Calculated properties

Q: What does DFT (r2SCAN) give for MgV₂Si₄O₁₀F₂ (#12)?
A: The mean atomic volume is 12.2 Å³/atom.

Q: What does DD-r²SCANH give for MgB₂O₄ (magnesium metaborate) (#15)?
A: The theoretical VBM–CBM gap is 11.13 eV.

Q: What does hybrid DFT (HSE06) give for Ge₃As₄ (#227)?
A: The density of states within about 0.4 eV of the Fermi energy is 0.458 states/eV per atom and the ω_max(Γ) of the simulation cell is 227.7 1/cm.

Q: What does DFT (r2SCAN) give for Ga₃AlP₂N₂ (#35)?
A: The mean atomic volume is 15.3 Å³/atom.

Task: estimate the DFT (r2SCAN) result for ZrRhAs (F-43m) (remark: signs depend on the cell's orientation).
Answer: piezoelectric coefficient d14 1.3 pC/N

Task: estimate the hybrid DFT (HSE06) result for N on Se's site in α-GeSe (Pnma).
Answer: (+/0) charge transition level above the VBM 0.12 eV, donor ionization energy (+/0) 1.25 eV, acceptor ionization energy (0/-) 0.20 eV and (0/-) charge transition level below the CBM 1.17 eV

Task: estimate the DFT (r2SCAN) result for La₄CoAu (#15).
Answer: mean Bader atomic volume of lanthanum 29.6 Å³, mean Bader atomic volume of cobalt 28.4 Å³ and mean Bader atomic volume of gold 39.7 Å³

Q: What does DFT-PBEsol give for HfPdGa₂ (#123)?
A: The minimum optical phonon frequency ω_min at the Γ point (imaginary modes negative) is 100.8 1/cm, the ρ_ph(300 K) in the ab plane is 18.36 μΩ-cm, the c-axis ρ_e-ph at room temperature is 22.97 μΩ-cm, the electron-phonon coupling constant λ is 0.520 and the average distance an electron travels between collisions at room temperature is 5.766 nm.

Task: estimate the LAK result for rock-salt terbium nitride.
Answer: bulk elastic modulus 164 GPa
As measured, TbN (Fm-3m) has a bulk modulus of 176 GPa (high-pressure X-ray powder diffraction to 43 GPa).

Q: What does DFT (r2SCAN) give for CaBi₄O₉ (#13)?
A: The electron occupation of the 6s subshell per bismuth atom is 1.4, the occupied Bi 6s band center relative to the valence band maximum is -8.67 eV, the electron occupation of the 6p subshell per bismuth atom is 1.2, the occupied Bi 6p band center relative to the valence band maximum is -3.90 eV, the electron occupation of the 2p subshell per oxygen atom is 5.0 and the occupied O 2p band center relative to the valence band maximum is -2.38 eV.

Q: What does DFT (r2SCAN) give for a self-trapped electron in LiTbSe₂ (#166) (remark: no self-trapped carrier was found)?
A: The polaron stabilization energy is 0.00 eV.

Q: What does hybrid DFT (HSE06) give for IrAl7 (Pmmm)?
A: The density of states within about 0.2 eV of the Fermi energy is 0.262 states/eV per atom.

Q: What does DFT (r2SCAN) give for Mg₂LuAg (#216) (at the lattice parameters of Mg₂LaAg)?
A: The density of states within about 0.2 eV of the Fermi energy is 0.627 states/eV per atom, the mean carrier speed at the Fermi energy is 5.678 10⁵ m/s, the direction-averaged Drude plasma frequency is 4.913 eV and the ρ_0λ averaged over transport directions is 13.74 10⁻¹⁶ Ω m².

Q: What does DFT (r2SCAN) give for DyRh₂Ge₂ (#139)?
A: The 11 component of the elastic stiffness tensor in Voigt notation is 227 GPa, the 12 component of the elastic stiffness tensor in Voigt notation is 116 GPa, the 13 component of the elastic stiffness tensor in Voigt notation is 103 GPa, the 33 component of the elastic stiffness tensor in Voigt notation is 234 GPa, the 44 component of the elastic stiffness tensor in Voigt notation is 71.0 GPa and the 66 component of the elastic stiffness tensor in Voigt notation is 101 GPa.

Task: estimate the B1WC result for CdCrF₆ (#148).
Answer: mean atomic volume 14.1 Å³/atom
Experiment gives it a volume of 13.42 Å³/atom (diffraction).

Task: estimate the DFT-PBEsol result for Pb2GeMgTe4 (Cmmm) (at 6 GPa).
Answer: mean atomic volume 27.1 Å³/atom

Q: What does r²SCAN+rVV10 give for NbS₃ (niobium trisulfide) (#11)?
A: The interlayer d-spacing of the bulk is 9.01 Å and the shortest distance between atoms in adjacent layers is 3.30 Å.

Q: What does r²SCAN+U+rVV10 give for CuTa₂F₁₂ (#2)?
A: The electron occupation of the 3d subshell per copper atom is 9.1, the occupied Cu 3d band center relative to the valence band maximum is -2.58 eV, the electron occupation of the 5d subshell per tantalum atom is 2.0, the occupied Ta 5d band center relative to the valence band maximum is -4.09 eV, the electron occupation of the 2p subshell per fluorine atom is 5.5 and the occupied F 2p band center relative to the valence band maximum is -2.73 eV.

Task: estimate the r²SCAN+rVV10 result for C₂₈H₃₄ (#2).
Answer: conduction-band effective mass 7.10 mₑ

Q: What does DFT (r2SCAN) give for HoAu (#63)?
A: The bulk elastic modulus is 94 GPa.

Task: estimate the PET-OMat-S (machine-learned potential) result for PtSn₄ (#68) (+1% strain along the [100] axis, no transverse cell relaxation).
Answer: strain-induced change in total energy 0.674 meV atom⁻¹ and uniaxial stress (+ tensile, − compressive) 0.898 GPa

Task: estimate the r²SCAN+rVV10 with HSE06 band edges result for cubic Al(100) on a cubic NaCl(100) substrate (remark: this method failed a lab check: a barrier's change between two metals on one substrate).
Answer: n-type Schottky barrier 2.70 eV and p-type Schottky barrier 3.98 eV

Task: estimate the DFT (r2SCAN) result for Ag4Ga2Al3 (P3m1).
Answer: CIELAB lightness L* 94, a* value -1, CIELAB b* 4 and C* 4

Task: estimate the r²SCAN+U+rVV10 result for CuCr₂O₇·2H₂O (#14).
Answer: energy above the convex hull 12 meV atom⁻¹ and volumetric mass density 3.08 g/cm3
In experiments on CuCr2O7(H2O)2 (triclinic, P-1), the density is 2.286 g/cm³ (291 K).